First-principles data

We ran DFT-r2SCAN on Sc5Se5S2 (space group C2/m) and found that its volume is 21.3 Å³ per atom.
When tetragonal Pt2RhIn (space group P4/mmm, tetragonal) is calculated with DFT-r2SCAN, the elastic shear modulus is 78.4 GPa, the Young's modulus (Y) is 210 GPa, the negative ratio of transverse to axial strain is 0.34, the crystal density is 16 g/cm³, the bulk modulus (K) is 218 GPa and the elastic anisotropy (universal index) is 0.66.
We ran DFT-HSE06 on monoclinic CaAuScSe3 (space group P21/m, monoclinic) and found that its computed direct gap Eg^dir is 0.20 eV, its computed electronic band gap Eg with SOC included is 0.17 eV and its computed lowest direct energy gap with spin–orbit effects is 0.17 eV.
When P42/mnm IrO2(110) on P4/nmm ZrS(001) is calculated with r²SCAN+rVV10, the W_sep is 3.06 J m⁻², the shortest interatomic distance across the interface is 2.02 Å and the Φ(film) − Φ(substrate) is 2.78 eV.
We ran DFT-PBEsol on rhombohedral Li2SnGeBr6 (space group R3, rhombohedral) and found that its formation energy is -1.14 eV/atom.
We ran rVV10 on C14H10N4O4 (space group P-1) and found that its volume is 10.2 Å³ per atom. As measured, it has a volume of 10.53 Å³/atom (298 K, diffraction).
We ran DFT-r2SCAN on tetragonal Hf2ZrFe3 (space group P4/mmm, tetragonal) and found that its electronic DOS at the Fermi energy is 0.32 per eV per atom.
We ran r²SCAN+rVV10 on TlAgNpSe3 (space group Cmcm) and found that its electron band mass is 4.70 m_e.
We ran r²SCAN+rVV10 on CuAl(SO4)2Cl·14H2O (space group P-1) and found that its energy above the hull (EAH) is 1 meV atom⁻¹, its E_coh per atom is 3.85 eV/atom and its crystal density is 1.90 g/cm³. In the lab, CuAl(SO4)2Cl·14H2O (P-1) shows a density of 1.83 g/cm³ (aubertite, calculated from X-ray cell).
When the (01-15) rhombohedral CdSn2As2 surface (space group R-3m, rhombohedral) is calculated with r²SCAN+rVV10, the work function is 4.34 eV.
We ran DFT-r2SCAN on triclinic RbCdAsBr3Cl3 (space group P1, triclinic) and found that its isotropic shear modulus μ (Hill approximation) is 5.68 GPa, its VRH-averaged elastic modulus E is 15.13 GPa, its isotropic Poisson ratio (VRH) is 0.331, its vL (polycrystal) is 2.572 km s⁻¹ and its polycrystalline transverse sound velocity is 1.293 km s⁻¹.
When Sr2Ni2In3 (space group C2/m) is calculated with DFT-r2SCAN, the formation energy is -0.33 eV/atom.
When tetragonal Co2NiAl (space group I-4m2, tetragonal) is calculated with DFT-r2SCAN, the σ_abs/V for a small spherical nanoparticle in water at λ = 400–700 nm is 19 μm²/μm³ and the σ_abs/V for a small spherical nanoparticle in water at λ = 700–1350 nm is 7.0 μm²/μm³.
When UCoGa5 (space group P4/mmm) is calculated with DFT-r2SCAN, the formation energy is -0.31 eV/atom.
When monoclinic Ca2CuGa2 (space group C2/m, monoclinic) is calculated with DFT-r2SCAN, the ε″ (interband, 0.5 eV) is 80, the ε″ (interband, 0.75 eV) is 46, the ε″ (interband, 1 eV) is 30, the ε″ (interband, 1.25 eV) is 21, the ε″ (interband, 1.5 eV) is 18 and the ε″ (interband, 2 eV) is 15.
When monoclinic Sc3In3Al2N8 (space group P2/m, monoclinic) (uniaxially strained by -3% along [010]) is calculated with CAM-B3LYP, the computed electronic band gap is 6.01 eV.
When the (20-5) surface of Gd8Sn3O8 (space group C2/m) (ending in 2 O over O) is calculated with DFT-r2SCAN, the scalar surface stress ½ Tr f (positive if tensile) is 1.3 N/m.
When monoclinic WO(PO4) (space group C2/c, monoclinic) is calculated with r²SCAN+U, the Vzz at the W nucleus is 7.41 ×10²¹ V/m², the W-site field-gradient asymmetry parameter is 0.84, the Vzz at the P nucleus is 1.61 ×10²¹ V/m² and the P-site field-gradient asymmetry parameter is 0.99.
We ran DFT-r2SCAN on the (10-10) hexagonal La3MnAlS7 surface (space group P63, hexagonal) (terminated by half a layer of Mn, with S beneath) and found that its local moment on the manganese atoms nearest the surface is 3.96 μ_B.
We ran r²SCAN+rVV10 on the 1L phosphorene/Au(111) interface and found that its unrelaxed work of adhesion is 0.895 J m⁻², its monolayer–substrate separation is 2.64 Å, its WF of the contact is 5.27 eV and its vacuum level change (sheet-covered minus bare surface) is -0.531 eV.
When orthorhombic perovskite TbScO3 is calculated with revPBE, the lattice parameter along the a axis is 5.782 Å, the b is 8.065 Å and the c-axis lattice parameter is 5.502 Å. When it is measured, a = 5.729, b = 7.917, c = 5.465 Å (diffraction, on the paper's own axes).
When monoclinic C12H14I2N2 (space group P21/c, monoclinic) is calculated with r²SCAN+rVV10, the energy above the hull (EAH) is 192 meV atom⁻¹, the E_coh per atom is 4.66 eV/atom, the crystal density is 2.13 g/cm³ and the DFT+SOC formation energy is -0.071 eV/atom.
We ran DFT-r2SCAN on orthorhombic FeNi2Pt6 (space group Fmmm, orthorhombic) and found that its Vzz at the Fe nucleus is -1.79 ×10²¹ V/m², its Fe-site field-gradient asymmetry parameter is 0.05, its Vzz at the Ni nucleus is 3.35 ×10²¹ V/m², its Ni-site field-gradient asymmetry parameter is 0.07, its unsigned quadrupole coupling constant (QCC) of Ni is 13.1 MHz and its frequency of the uppermost Ni NQR line is 6.56 MHz.
We ran DFT-r2SCAN on tetragonal Y2Ni3Ga4Al (space group P-4m2, tetragonal) and found that its (ρλ)_max (worst transport axis) is 33.1 ×10⁻¹⁶ Ω m².
We ran DFT-r2SCAN on trigonal CdZnS2 (space group P3m1, trigonal) and found that its stiffness coefficient c11 is 95.1 GPa, its stiffness coefficient c12 is 50.9 GPa, its stiffness coefficient c13 is 45.6 GPa, its stiffness coefficient c33 is 127 GPa, its stiffness coefficient c44 is 19.6 GPa and its stiffness coefficient c14 is 0.4 GPa.
We ran DFT-r2SCAN on Cu3In (space group I4/mmm) (remark: without LO-TO splitting) and found that its highest phonon wavenumber at q = 0 (without LO–TO splitting) is 212 1/cm.
When trigonal LuAgP2S6 (space group P-31c, trigonal) is calculated with HSE06+D3, the computed direct gap Eg^dir is 3.33 eV, the crystal density is 4.24 g/cm³ and the energy relative to competing phases is -20 meV atom⁻¹.
When tetragonal In5SnBi (space group P4/mmm, tetragonal) is calculated with DFT-r2SCAN, the (ρλ)_max (worst transport axis) is 11.8 ×10⁻¹⁶ Ω m².
When a Ta(110) [Im-3m]/BaTe3(100) [P-421m] Schottky contact is calculated with r²SCAN+rVV10 with HSE06 band edges (remark: this method failed a lab check: a barrier's change between two metals on one substrate), the electron injection barrier is 1.07 eV and the hole injection barrier is 0.310 eV.
When monoclinic Fe3Ni6Rh (space group P21/m, monoclinic) is calculated with DFT-r2SCAN, the plasma frequency is 4.56 eV, the rms Fermi velocity ⟨v_F²⟩^(1/2) is 3.58 ×10⁵ m/s, the product of electrical resistivity ρ and carrier mean free path λ is 13.9 ×10⁻¹⁶ Ω m², the lowest free-carrier plasma energy is 4.30 eV, the ħω_p (max) is 4.71 eV and the best-axis ρλ is 11.3 ×10⁻¹⁶ Ω m².
We ran r²SCAN+rVV10 on orthorhombic Cs2TlScS4 (space group Fddd, orthorhombic) and found that its average Bader volume of Cs is 40.5 Å³, its average Bader volume of Tl is 24.1 Å³, its average Bader volume of Sc is 11.3 Å³ and its average Bader volume of S is 38.0 Å³.
We ran DFT-r2SCAN on tetragonal SrNi4In6 (space group I-42m, tetragonal) and found that its ⟨q_Bader⟩(Sr) is 1.29 e, its ⟨q_Bader⟩(Ni) is -0.53 e and its ⟨q_Bader⟩(In) is 0.14 e.